Simulation summary

With HSE06 with spin-orbit coupling, we obtain for ZrPoTe2Cl6 (No. 3) a share of the conduction edge's spins on one axis in HSE06 of 83 %, a spin splitting at the conduction edge in HSE06 of 126 meV, a band gap with spin-orbit coupling in HSE06 of 1.07 eV, a share of the valence edge's spins on one axis in HSE06 of 81 %, a spin splitting at the valence edge in HSE06 of 103 meV and a linear coefficient of the conduction edge's spin splitting in HSE06 of 0.81 eV Å. Calculations on Tl2HgSnS4 (No. 121) with HSE06 with spin-orbit coupling yield a share of the conduction edge's spins on one axis in HSE06 of 50 %, a spin splitting at the conduction edge in HSE06 of 1 meV, a band gap with spin-orbit coupling in HSE06 of 1.43 eV, a spin splitting at the valence edge in HSE06 of 0.000 meV, a Rashba coefficient of the conduction edge in HSE06 of 0.08 eV Å and a Rashba coefficient of the valence edge in HSE06 of 0.04 eV Å. With HSE06 with spin-orbit coupling, we obtain for CsGeI3 (Amm2) a share of the conduction edge's spins on one axis in HSE06 of 99 %, a spin splitting at the conduction edge in HSE06 of 97 meV, a band gap with spin-orbit coupling in HSE06 of 0.92 eV, a spin splitting at the valence edge in HSE06 of 0.000 meV, a Rashba coefficient of the conduction edge in HSE06 of 2.15 eV Å and a Rashba coefficient of the valence edge in HSE06 of 0.02 eV Å. Experimentally, CsGeI3 (R3m) has a band gap of 1.6 eV. Calculations on SbF3 (Ama2) with HSE06 with spin-orbit coupling yield a share of the conduction edge's spins on one axis in HSE06 of 100 %, a spin splitting at the conduction edge in HSE06 of 246 meV, a band gap with spin-orbit coupling in HSE06 of 5.58 eV, a share of the valence edge's spins on one axis in HSE06 of 69 %, a spin splitting at the valence edge in HSE06 of 20 meV and a Rashba coefficient of the conduction edge in HSE06 of 1.11 eV Å. Experiment gives it an optical gap of 4.3 eV (UV-vis-NIR absorption edge). With HSE06 with spin-orbit coupling, we obtain for HIO3 (P212121) a share of the conduction edge's spins on one axis in HSE06 of 100 %, a spin splitting at the conduction edge in HSE06 of 375 meV, a band gap with spin-orbit coupling in HSE06 of 4.26 eV, a spin splitting at the valence edge in HSE06 of 46 meV and an excess of the least direct gap over the band gap with spin-orbit coupling in HSE06 of 0.15 eV.